Task: estimate the r2SCAN result for ordered Ge0.25Si0.75 (No. 122).
Answer: computed bandgap energy 0.75 eV

Task: estimate the PBEsol result for SnPbNa2F6 (No. 146).
Answer: mass density 5.01 g/cc

Task: estimate the r2SCAN result for LaSF (P4/nmm).
Answer: volume 19.1 Å^3/atom
Measurements on it find a volume of 19.09 Å³/atom (diffraction).

Q: What does LDA give for TiSiC2 (No. 115)?
A: The frequency of the lowest Γ-point optical mode (negative values denote imaginary frequencies) is 265.9 cm-1.

Task: estimate the WC result for layered lithium cobalt oxide (No. 166) (-1% biaxial strain in the (10-10) plane) (remark: doubtful).
Answer: directionally averaged hole effective mass (harmonic mean) 3.772 m0

Q: What does MACE-MPA-0 (machine-learned potential) give for CsRbAl2As2O7 (Imm2)?
A: The Hill-averaged shear modulus GH is 19.57 GPa, the VRH-averaged elastic modulus E is 51.10 GPa, the largest normal-mode wavenumber at the simulation cell's Brillouin-zone center is 864.8 cm-1, the energy relative to the composition-weighted average of Cs2Al2As2O7 and Rb2Al2As2O7 in their Imm2 forms is -0.797 meV per atom, the Hill-averaged Poisson ratio is 0.305 and the polycrystalline P-wave velocity is 4.411 km s⁻¹.

Q: What does PBE+D3 give for ordered AlSe0.5S0.5 (No. 160)?
A: The directionally averaged hole effective mass (harmonic mean) is 0.541 m0, the Hill-averaged shear modulus GH is 19.43 GPa, the VRH-averaged elastic modulus E is 48.64 GPa, the elastic modulus C11 is 101.8 GPa and the elastic modulus C12 is 25.86 GPa.

Q: What does r2SCAN+rVV10 give for Bi4O7 (P212121) (no spin)?
A: The volume is 15.2 Å^3/atom.
When Bi4O7 (P-1) is measured, the volume is 15.47 Å³/atom (diffraction).

Q: What does r2SCAN give for Sr3LuNiO6 (R-3c) (remark: the magnetic order is undecided)?
A: The maximum on-site magnetic moment is 0.96 μ_B, the μ_0M_s is 0.08 T and the magnitude of the spin polarization at the Fermi level is 100 %.

Q: What does r2SCAN give for TcNbBaNaO6 (No. 216)?
A: The volume is 12.7 Å^3/atom.

Task: estimate the r2SCAN result for Cu5Co3O8 (R-3m).
Answer: maximum on-site magnetic moment 0.90 μ_B, μ_0M_s 0.00 T and ferromagnetic stabilization energy relative to the lowest competing magnetic order -37 meV per magnetic atom

Q: What does at 0 K, r2SCAN give for Li3MgTaO5 (Cm)?
A: The maximum clamped Pockels coefficient r^S is 6.82 pm/V, the clamped Pockels figure of merit n³r maximised over direction is 47.7 pm/V and the maximum clamped EO figure of merit n³r/εr (εr in the field direction) is 1.44 pm/V.

Task: estimate the HSE06 result for AlPS4 (aluminum thiophosphate) (No. 23).
Answer: computed bandgap energy 3.55 eV

Q: What does r2SCAN+rVV10 give for RbICl2 (rubidium dichloroiodide) (No. 166)?
A: The mass density is 3.67 g/cc, the energy above the convex hull of competing phases is 13 meV per atom and the cohesive energy of the solid is 2.54 eV per atom.

Task: estimate the r2SCAN+rVV10 result for Rb2TlCl3 (P-3m1).
Answer: total magnetic moment per atom 0.00 μB/atom

Task: estimate the r2SCAN+rVV10 result for TiRa2O4 (No. 63).
Answer: total magnetic moment per atom 0.00 μB/atom

Task: estimate the PBE+D3(BJ) result for NaInO2 (R-3m) (-0.75% uniaxial strain along [0001]) (remark: doubtful).
Answer: directionally averaged hole effective mass (harmonic mean) 1.491 m0

Task: estimate the r2SCAN+rVV10 result for Hg2CuAsSe4 (No. 8).
Answer: mass density 7.01 g/cc and cohesive energy of the solid 2.61 eV per atom

Q: What does r2SCAN give for Be2Ru (No. 189)?
A: The formation enthalpy is 0.02 eV per atom.

Task: estimate the r2SCAN result for FeVB (No. 63).
Answer: mass density 6.58 g/cc, energy above the convex hull of competing phases 50 meV per atom and cohesive energy of the solid 5.74 eV per atom

Q: What does r2SCAN give for SnTe (Pm-3m)?
A: The mass density is 6.99 g/cc, the energy above the convex hull of competing phases is 314 meV per atom, the cohesive energy of the solid is 2.72 eV per atom and the density of states at the Fermi level is 0.69 per eV per atom.
When SnTe (Fm-3m) is measured, the cohesive energy is 568 kJ/mol, or 2.94 eV per atom (heats of formation). When SnTe (β, cubic, Fm-3m) is measured, the density is 6.445 g/cm³.

Q: What does PBE give for CuLi2SiP (No. 38)?
A: The mass density is 3.18 g/cc, the energy above the convex hull of competing phases is 316 meV per atom, the cohesive energy of the solid is 3.11 eV per atom and the density of states at the Fermi level is 0.32 per eV per atom.

Task: estimate the r2SCAN result for ScFeMnTe3 (No. 188).
Answer: mass density 6.14 g/cc, energy above the convex hull of competing phases 200 meV per atom, cohesive energy of the solid 3.74 eV per atom and density of states at the Fermi level 0.28 per eV per atom

Q: What does G0W0 with the Bethe-Salpeter equation (from r2SCAN) give for mimetite (Pb5As3O12Cl)?
A: The lowest direct exciton energy (G0W0+BSE) is 4.82 eV and the computed binding energy of the exciton associated with the optical gap is 0.40 eV.

Task: estimate the PBEsol result for GaTlF4 (No. 127).
Answer: mass density 6.58 g/cc

Q: What does HSE06 give for GaSbO4 (gallium antimonate) (No. 65)?
A: The computed smallest direct gap is 3.12 eV.

Task: estimate the PBEsol result for rock-salt CsH (Fm-3m).
Answer: cell parameter a 6.247 Å, mass density 3.649 g/cc and mean nearest-neighbour distance 3.123 Å
As measured, CsH (Fm-3m) has a = 6.38 Å (NaCl type (B1)) and a density of 3.4 g/cm³ (B1).

Task: estimate the PBEsol result for InPd (P-6m2) (on the lattice of LiPd).
Answer: basal-plane ρλ 13.16 10⁻¹⁶ Ω m² and product of resistivity and electron mean free path along the c direction 7.271 10⁻¹⁶ Ω m²

Task: estimate the r2SCAN result for HfNiSi (F-43m).
Answer: frequency of the lowest Γ-point optical mode (negative values denote imaginary frequencies) 245.1 cm-1

Q: What does r2SCAN give for AgThPO (No. 129)?
A: The static dielectric constant κ is 40.0.

Task: estimate the r2SCAN result for RuMg (No. 123).
Answer: volume 15.7 Å^3/atom

Q: What does HSE06 give for LiIn2AlF6 (Fm-3m)?
A: The computed smallest direct gap is 3.92 eV.